Simulation summary

r²SCAN gives BaAu3Ge (P4/nmm) a states at the Fermi level per eV per atom of its element (Ba 5d) of 0.77, a states at the Fermi level per eV per atom of its element (Au 5d) of 0.065, a states at the Fermi level per eV per atom of its element (Ge 4s) of 0.093 and a states at the Fermi level per eV per atom of its element (Ge 4p) of 0.39.

r2SCAN+rVV10 gives amorphous Zn0.53Sn0.39Ga0.08Ox (remark: a learned potential made the glass) a Cahill-Pohl minimum thermal conductivity at 300 K of 0.97 W/(m K), a Cahill-Pohl minimum thermal conductivity at high temperature of 1.1 W/(m K), a longitudinal speed of sound of 5.19 km/s and a transverse speed of sound of 2.63 km/s.

r2SCAN+rVV10 gives Ag2CdSnSe3S (Cm) a nearest neighbours (Sn–S) of 2.43 Å, a nearest neighbours (Ag–S) of 2.49 Å, a nearest neighbours (Sn–Se) of 2.55 Å and a nearest neighbours (Cd–S) of 2.56 Å.

r2SCAN+rVV10 gives I4/mmm In(101) on I4/mmm TiH2(101), fit 3 a work of separation of 1.43 J/m², a shortest distance across of 2.59 Å and a contact potential of -0.131 eV.

rVV10 gives a two-dimensional crystal of Zn2In2S5 (R3m, #160) (thickness 1 layer) a cleavage energy of 0.77 J/m2.

r2SCAN+rVV10 shifted to the HSE06 gap gives TaO2Cl (Cmcm) a refractive index at 589 nm (along a) of 2.32, a refractive index at 589 nm (along b) of 2.10 and a refractive index at 589 nm (along c) of 2.19.

r2SCAN+rVV10 gives Nb2WTe4Se2 (R3m, #160) an electrons per atom (filled shells, Te 5p) of 4.1, a band centre from the Fermi level (filled shells, Te 5p) of -2.75 eV, an electrons per atom (filled shells, Se 4p) of 4.3 and a band centre from the Fermi level (filled shells, Se 4p) of -3.91 eV.

GFN1-xTB (tight binding) gives TiVN2 (R-3m) (+2.4% uniaxial strain along [11-20]) a volume of 8.4 Å³/atom.

HSE predicts that In substituting for Si (site 2 of 2) in YSi3 (I4/mmm) (1 in 24) has a density of states within about 0.4 eV of the Fermi level of 0.301 states/eV per atom.

r²SCAN gives RhGeTe (Pbca, #61) a mean Bader charge (Rh) of -0.37 e, a mean Bader charge (Ge) of 0.43 e and a mean Bader charge (Te) of -0.06 e.

r²SCAN gives CaAu2O4 (I41/a, #88) (calculated at 600 K) a frequency below which heat is carried in 100 nm grains (50%) of 67 cm-1 and a frequency below which heat is carried in 100 nm grains (90%) of 182 cm-1.

PET-OMat-S (machine-learned potential) predicts that Nb2WZn (P4/mmm, #123) has a lowest optical phonon at the zone centre (negative if imaginary) of 136.7 cm⁻¹.

r²SCAN predicts that Y2Co4Ge3P (P4mm, #99) has a field gradient Vzz (P) of 4.98 ×10²¹ V/m² and a field gradient's asymmetry (P) of 0.00.

GGA-PBEsol gives NbCr2C2 (R-3m) (+1.5% uniaxial strain along [1-100]) a density of states within about 0.2 eV of the Fermi level of 0.922 states/eV per atom, an energy relative to the unstrained cell of 2.764 meV/atom and a uniaxial stress, positive in tension of 5.535 GPa.

MACE-MPA-0 (machine-learned potential) gives MgO (R3m) a lowest optical phonon at the zone centre (negative if imaginary) of 101.3 cm⁻¹.

r2SCAN+rVV10 with HSE06 band edges predicts that a film of Ti(0001) on polar orthorhombic hafnia-type HfO2(110) has an electron barrier of 1.66 eV.

r2SCAN+rVV10 gives Tl2SiS3 (P-1, #2) an isochoric specific heat at 298 K of 0.252 J/(g K).

r²SCAN gives Mn3TiN3 (P4/mmm, #123) a density of 5.92 g/cm³, an energy above competing phases of 77 meV/atom and a cohesive energy of 5.00 eV/atom.

When Ba2CaCu2Tl2O8 (I4/mmm) is measured, a = 3.85, c = 29.3 Å (2212 layered perovskite, main phase of sample with nominal composition Tl2Ba2Ca2Cu3O10+x, powder X-ray diffraction) and the density is 7.46 g/cm³. r²SCAN predicts that Tl-2212 (Ba2CaCu2Tl2O8) has a lattice constant a of 3.846 Å, a lattice constant c of 30.00 Å, a density of 7.322 g/cm³, a mean distance to the nearest neighbour of 2.109 Å, a shortest distance from Ca to its first shell of neighbours of 2.475 Å and a longest distance from Ca to its first shell of neighbours of 2.475 Å.

HSE predicts that a substitutional Si impurity at the In site neighboring a substitutional Al impurity at the In site in bixbyite indium oxide has a net spin moment (charge +2) of 1 μB and a net spin moment (charge +1) of 0 μB.

r2SCAN+rVV10 with HSE06 band edges gives a ScPd3(111) contact on Al4C3(0001) (remark: this method failed a lab check: a barrier's change between two metals on one substrate) an electron barrier of 0.78 eV and a hole barrier of 1.36 eV.

r2SCAN+U shifted to the HSE06 gap predicts that Ge2MoO6 (C2/c, #15) has a refractive index at long wavelengths of 1.95, an electronic permittivity of 3.79, a refractive index at 589 nm of 2.07, a birefringence at long wavelengths of 0.132, a birefringence at 589 nm of 0.244 and an onset of direct absorption at 1 per μm of 2.06 eV.

r²SCAN gives FeAgZn4 (P4/mmm, #123) a magnetic moment of 0.46 μB/atom.

r2SCAN+rVV10 gives BaUP2S8 (P42/mbc, #135) (calculated at 300 K) a lattice thermal conductivity of 1.7 W/(m K), an isotopically pure lattice thermal conductivity of 1.7 W/(m K), a lattice thermal conductivity in 100 nm grains of 1.0 W/(m K), a lattice thermal diffusivity of 1.2 mm²/s, an isochoric heat capacity of 1.41 MJ/(m³ K) and a heat capacity weighted anharmonic linewidth percent of frequency of 2.1.

SevenNet-l3i5 (machine-learned potential) gives KRbNaHoF6 (P42/mmc, #131) a formation energy of -3.33 eV/atom.

r²SCAN predicts that Li2Rh3B2 (Pbam) has a resistivity times mean free path along worst axis of 27.7 ×10⁻¹⁶ Ω m².

Measurements on CoPt (CuAuI type, P4/mmm) find an ordered moment of 0.25 μB (for Pt, ordered). Measurements on CoPt (P4/mmm) find an ordered moment of 1.7 μB (for Co, on a powder). r²SCAN gives CoPt (Cmcm, #63) a site moments (Co) of 2.21 μB and a site moments (Pt) of 0.42 μB.

r²SCAN gives Au5In4Ge (P1, #1) an elastic constant (C24) of -8.1 GPa, an elastic constant (C25) of -0.1 GPa, an elastic constant (C26) of 1.2 GPa, an elastic constant (C34) of 4.0 GPa, an elastic constant (C35) of 2.0 GPa and an elastic constant (C36) of -2.0 GPa.

r2SCAN shifted to the HSE06 gap+SOC gives Cs2K2PuO6 (C2/m, #12) a calculated onset above band gap of 0.05 eV, an onset of direct absorption at 10 per μm of 4.12 eV, a direct absorption at 589 nm of 0.00 per μm and an efficiency of an ideal solar cell 0.5 μm thick by direct absorption of 9.8 %.

r²SCAN predicts that PrPtAl (Pnma, #62) has a mean Bader basin volume (Pr) of 20.3 Å³, a mean Bader basin volume (Pt) of 32.9 Å³ and a mean Bader basin volume (Al) of 10.7 Å³.

r2SCAN+rVV10 gives Li2YPuTe4 (P2/m, #10) an electron effective mass of 9.50 m_e.

r2SCAN+rVV10 gives K5PaTe5 (C2/m, #12) a formation energy of -1.17 eV/atom.